First-principles data

compound; space group; case; theory; remark; cell volume per atom [Å³/atom]; experimental value
SrCaIn2Al2Te8; P422; -; PBEsol; -; 32.8; -
Cd4Zn2Se2TeS3; P1; -; Stillinger-Weber (force field); -; 25.4; -
La8Y2In; C2/m; -; r2SCAN; -; 35.3; -
In2Nb3Se4S2; P-6m2; -; r2SCAN+rVV10; -; 21.7; -
CaGa3AlThN6; P1; -; PBEsol; -; 13.3; -
In4PAs2Sb; I-4; -; r2SCAN+rVV10; -; 28.9; -
Zr3CP; Cmcm; -; r2SCAN; -; 16.7; -
TiPdGe; P-62m; +1.6% [0001] uniaxial strain; r2SCAN+SOC; -; 15.6; unstrained TiPdGe (P-62m): volume = 15.52 Å³/atom (293 K, diffraction)
CeMg4Rh2; P42/mnm; -; r2SCAN; -; 20.7; -
Mn2Al2SiGe; Imma; -; HSE06; doubtful; 15.9; -
In7S10; R32; -; r2SCAN+rVV10; -; 26.3; -
C6H16Al2Cl4N2; P-1; +0.5% [010] uniaxial strain; HSE06+D3; -; 11.5; -